Simulation summary

According to PBEsol, IrRhGe₂ (Pmc2₁) (superlattice with a 1 + 1 repeat) has an atomic volume of 15 Å3/atom.

At the PBEsol level, Ti3Hf (P63/mmc) shows an atomic volume of 18 Å3/atom.

According to EAM (force field), Ti3Co2Cu3 (P-62m) has an atomic volume of 14 Å3/atom.

At the r²SCAN level, MnCoGe (P6̄2m) shows an atomic volume of 13 Å3/atom.

According to r²SCAN, La2Rh2Cu (Immm) has an atomic volume of 21 Å3/atom.

At the PBEsol level, Nb₃MoRu₂ (P4/mmm) shows an atomic volume of 16 Å3/atom.

According to r²SCAN, β-K2SO4-type Cs₂SeO₄ has an atomic volume of 22 Å3/atom. In experiments on Cs2SeO4 (Pnma), the volume is 21.71 Å³/atom (diffraction).

At the r2SCAN+U level, Ra₂ScUO₆ (Fm3̄m) shows an atomic volume of 16 Å3/atom.

At the r²SCAN level, Ca6IrZn (Amm2) shows an atomic volume of 32 Å3/atom.

According to PBEsol, Cu₂InGaSe₄ (I4̄) has an atomic volume of 24 Å3/atom.

At the optB88-vdW level, GaAl3P3Sb (Cm) shows an atomic volume of 23 Å3/atom.

At the LDA level, Ti₃WPd₂ (Cmmm) (at a pressure of 1.5 GPa) shows an atomic volume of 15 Å3/atom.